Calculated properties

Calculations on AuGaTe2 (Pna2_1) with r²SCAN+rVV10 yield a states at Fermi level with spin-orbit coupling of 0.002 per eV per atom.
Calculations on LaY2Cd (P4/mmm) with PET-MAD-S 1.6 (machine-learned potential) yield a lowest optical phonon at the zone centre (negative if imaginary) of 71.76 cm⁻¹.
Experiment gives TiSe2 (P-3m1) a band gap of 0.08 eV (1T, normal state (1x1x1), 300 K, ARPES). Calculations on 1T-titanium diselenide with HSE06 yield a calculated band gap of 0.00 eV.
Calculations on Ni2(O3)(SO4) (Pmn2_1) with HSE06 yield a sizes of the largest moments within atomic spheres (Ni) of 1.70 μB.
With r²SCAN with hybrid band edges, we obtain for Si2Tm2O7 on 4H-SiC (remark: a learned potential made the glass; 4f levels left out) a hole barrier of 2.638 eV.
With PBEsol, we obtain for Ta3VCo2 (Fmm2) (+0.5% uniaxial strain along [001]) a calculated band gap of 0.00 eV.
Calculations on holes in InS (R3m) with HSE06+SOC yield a Seebeck coefficient at 300 K (doping 1e+18 per cm³) of 466 μV/K, a Seebeck coefficient at 300 K (doping 1e+19 per cm³) of 271 μV/K, a Seebeck coefficient at 300 K (doping 1e+20 per cm³) of 104 μV/K and a Seebeck coefficient at 300 K (doping 1e+21 per cm³) of 25 μV/K.
Calculations on cubic Laves phase MgZn2 with r²SCAN yield a plasma frequency of 6.31 eV, a rms Fermi velocity of 11.6 ×10⁵ m/s and a resistivity times mean free path of 15.2 ×10⁻¹⁶ Ω m².